Computed values

When Na3InPu3Se8 (#166) is calculated with r2SCAN+rVV10, the spontaneous magnetization is 0.40 T and the spin polarisation P(EF) is 100 %.
When K2Ba2AsP (P-4m2) is calculated with GGA-PBEsol, the atomic volume is 36.9 A^3/atom.
We ran r²SCAN on a complex of nitrogen incorporated on the oxygen sublattice and yttrium incorporated on the aluminum sublattice in α-Al2O3 (#167) (remark: N_O–Y_Al(+4) may not be converged; the host may rearrange around N_O–Y_Al(+3); the host may rearrange around N_O–Y_Al(+4)) and found that its (4+/3+) charge transition level above the VBM is -0.34 eV.
When yavapaiite-type BaGe(PO4)2 (C2/m) (at 600 K) is calculated with r²SCAN, the κph ∥ a is 1.7 W/m-K, the lattice thermal conductivity along [010] is 2.6 W/m-K and the κ_lat (c axis) is 1.3 W/m-K.
We ran r2SCAN+SOC on Cu2MoSe4 (#121) (remark: The undoped crystal's own electrons and holes change the coefficient by 10 μV/K or more up to 10¹⁸ per cm³ at 900 K, and the second set's often at heavier doping and lower temperature too. Those values hang on the gap, and on giving electrons and holes the same relaxation time. r2SCAN usually makes a gap too narrow. HSE06 gives these bands a gap of 1.51 eV) and found that its thermopower S (undoped, a direction, 600 K) is 335 μV K⁻¹, its thermopower S (undoped, a direction, 900 K) is 294 μV K⁻¹, its undoped c-axis Seebeck coefficient at 600 K is 248 μV K⁻¹ and its undoped c-axis Seebeck coefficient at 900 K is 146 μV K⁻¹.
We ran r2SCAN with HSE06 band edges on Cr on La's site in SrLa2O4 (Fd-3m) (in the growth that favours it most) and found that its formation energy ΔEf with the Fermi level at the center of the bandgap is 2.24 eV.
We ran r²SCAN on a Zr4CN(101) slab (#109) (terminated by half a plane of N over Zr and Zr2N) and found that its E_vac − EF is 3.78 eV.
We ran GGA-PBEsol on CO2 (#5) ((001) in-plane biaxial strain of -2%) and found that its lowest optical-branch frequency at the BZ center (negative for an imaginary mode) is 151.6 cm^-1, its average high-frequency dielectric constant is 2.804 and its long-wavelength index of refraction (isotropic average) is 1.675. In the lab, unstrained CO2 (solid, Pa-3) shows a refractive index of 1.41 (at 589 nm).
When AgMg2InTe4 (#121) is calculated with PBEsol, with the gap widened to HSE06's, the ε∞ (scissor-corrected to the HSE06 gap) is 6.5 and the total (electronic + ionic) dielectric constant with the gap shifted to that of HSE06 is 8.9.
When NiCuZn6 (#139) is calculated with r²SCAN, the plasma frequency is 7.64 eV, the square root of the mean-square Fermi velocity is 11.6 ×10⁵ m/s, the electrical resistivity times electron MFP is 10.0 ×10⁻¹⁶ Ω m², the minimum plasma energy ħω_p is 6.48 eV, the maximum plasma energy ħω_p is 8.16 eV and the best-axis ρλ is 8.70 ×10⁻¹⁶ Ω m².
We ran HSE on RaCuScS3 (#63) and found that its computed smallest direct gap is 2.00 eV, its computed E_gap with SO coupling is 1.81 eV and its computed minimum direct band gap with spin-orbit coupling is 2.00 eV.
When Ag(111)/baddeleyite-type ZrO2(111) is calculated with r2SCAN+rVV10 (remark: this method failed a lab check: a work of adhesion's change between two substrates), the reversible work per unit area to separate the interface into two free surfaces is 0.68 J m-2, the adhesion work (no more than twice the surface energy of the metal) is 0.68 J m-2 and the equilibrium wetting angle θeq is 117 deg. In the lab, Ag on ZrO2 shows a work of adhesion of 0.43 J/m² (liquid metal).
When SbAs3 (R3m) is calculated with r2SCAN+rVV10, the CIELAB lightness L* is 81, the CIELAB a* is 1, the color parameter b* is -3 and the CIELAB chroma C* is 3.
We ran r²SCAN on chalcopyrite ZnGeP2 and found that its C11 is 136 GPa, its C12 is 57.8 GPa, its C13 is 59.9 GPa, its C33 is 136 GPa, its C44 is 71.2 GPa and its C66 is 70.1 GPa.
We ran GGA-PBEsol on WCo4Rh4 (Cm) (+2% biaxial strain in the (100) plane) and found that its electronic density of states near the Fermi level (within about 0.2 eV) is 1.334 states/eV per atom, its spin polarisation near the Fermi level is -34.54 %, its maximum atom-resolved spin moment is 1.471 μB and its mean biaxial stress (tension positive) is 9.339 GPa.
We ran r²SCAN on V3ZnN (#166) and found that its crystal density is 6.26 g/cc, its formation energy ΔEcp relative to the most competing phases is 114 meV/atom, its cohesive energy Ec is 4.66 eV/atom and its density of states at the Fermi energy is 0.58 per eV per atom.
When the Mössbauer hyperfine parameters of 99Ru in TaRuRhGa (#119) is calculated with r²SCAN, the Ru IS vs. Ru metal is -0.30 mm/s, the eQV_zz(Ru) is 0.20 mm/s, the main component Vzz of the EFG tensor at Ru is 2.64 ×10²¹ V/m² and the asymmetry parameter of the electric field gradient at Ru is 0.00.
When Fm-3m CaO(100) on Pnma BaBr2(100) is calculated with r2SCAN+rVV10, the work per unit area to separate the interface into two free surfaces is 0.260 J m-2, the shortest film–substrate distance is 3.09 Å and the interface dipole barrier is 0.0743 eV.
When SbB2CO6 (#1) is calculated with r2SCAN+rVV10, the E_f is -1.90 eV/atom.
When TlBe2(BO3)F2 (#155) is calculated with r²SCAN, the main component Vzz of the EFG tensor at B is 2.62 ×10²¹ V/m², the asymmetry parameter of the electric field gradient at B is 0.00, the absolute value of the nuclear quadrupole coupling constant of boron is 2.57 MHz, the highest B NQR frequency is 1.28 MHz, the main component Vzz of the EFG tensor at O is 5.98 ×10²¹ V/m² and the asymmetry parameter of the electric field gradient at O is 0.60.
When Cd2Hg2SSe3 (#156) is calculated with vdW-DF3-opt1, the atomic volume is 28.1 A^3/atom.
When wolframite-type FeNbO4 ((001) in-plane biaxial strain of +2%) is calculated with r²SCAN, the atomic volume is 11.1 A^3/atom. In experiments on unstrained FeNbO4 (P2/c), the volume is 10.82 Å³/atom (diffraction).
We ran r²SCAN on Fe4CoSn2 (R-3m) (at 3 GPa) and found that its total magnetic moment per atom is 1.66 μB/atom.
When CsLiTeBr5Cl (#1) is calculated with G0W0+BSE, the binding energy of the first direct exciton is 1.229 eV, the lowest bright exciton energy is 3.608 eV and the BSE refractive index at 589 nm is 2.013.
When Sr2CaRh4Sb3 (#115) is calculated with r²SCAN, the wavelength of the dip in R(λ) is 740 nm and the reflectivity at the bottom of the spectral dip is 47 %.
When Zn2SnSiN4 (#82) ((001) in-plane biaxial strain of +2%) is calculated with GGA-PBEsol, the lowest optical-branch frequency at the BZ center (negative for an imaginary mode) is 157.2 cm^-1, the average high-frequency dielectric constant is 6.390 and the long-wavelength index of refraction (isotropic average) is 2.528.
When H-phase Ti2CS is calculated with optB86b-vdW, the polycrystalline shear modulus G is 139 GPa, the polycrystalline elastic modulus E is 335 GPa, the Poisson's ratio (polycrystalline average) is 0.203, the single-crystal elastic constant C11 is 344 GPa, the single-crystal elastic constant C12 is 102 GPa and the single-crystal elastic constant C13 is 109 GPa. Measurements on Ti2CS (P63/mmc) find a shear modulus of 125 GPa (hexagonal 211 MAX phase, ceramic, 300 K, ultrasonic echo-pulse), a Young's modulus of 290 GPa (hexagonal 211 MAX phase, ceramic, 300 K, ultrasonic echo-pulse) and a Poisson's ratio of 0.16 (211 MAX phase).
We ran r²SCAN on Sc6PdSn2 (#189) and found that its reflectivity (450 nm) is 42 %, its reflectivity (550 nm) is 43 %, its reflectivity (633 nm) is 38 % and its reflectivity (650 nm) is 40 %.
We ran r²SCAN on Zr2AuAl (#139) and found that its plasma frequency is 5.14 eV, its square root of the mean-square Fermi velocity is 4.62 ×10⁵ m/s, its electrical resistivity times electron MFP is 9.20 ×10⁻¹⁶ Ω m², its minimum plasma energy ħω_p is 4.23 eV, its maximum plasma energy ħω_p is 5.54 eV and its best-axis ρλ is 7.75 ×10⁻¹⁶ Ω m².
We ran r²SCAN on BiPtScO6 (#102) and found that its 3d orbital population per Sc atom (occupied states) is 1.1, its centroid of the occupied Sc 3d PDOS (E_VBM = 0) is -3.68 eV, its 2p orbital population per O atom (occupied states) is 4.9 and its centroid of the occupied O 2p PDOS (E_VBM = 0) is -3.37 eV.
When Ag5Ga4Sn (C2/m) is calculated with r²SCAN, the computed Eg is 0.00 eV.
When electron transport in LiB6C (#38) is calculated with r2SCAN+SOC, the thermopower at 900 K for a doping level of 1e+18 cm⁻³ is -499 μV K⁻¹, the thermopower at 900 K for a doping level of 1e+19 cm⁻³ is -303 μV K⁻¹ and the thermopower at 900 K for a doping level of 1e+20 cm⁻³ is -129 μV K⁻¹.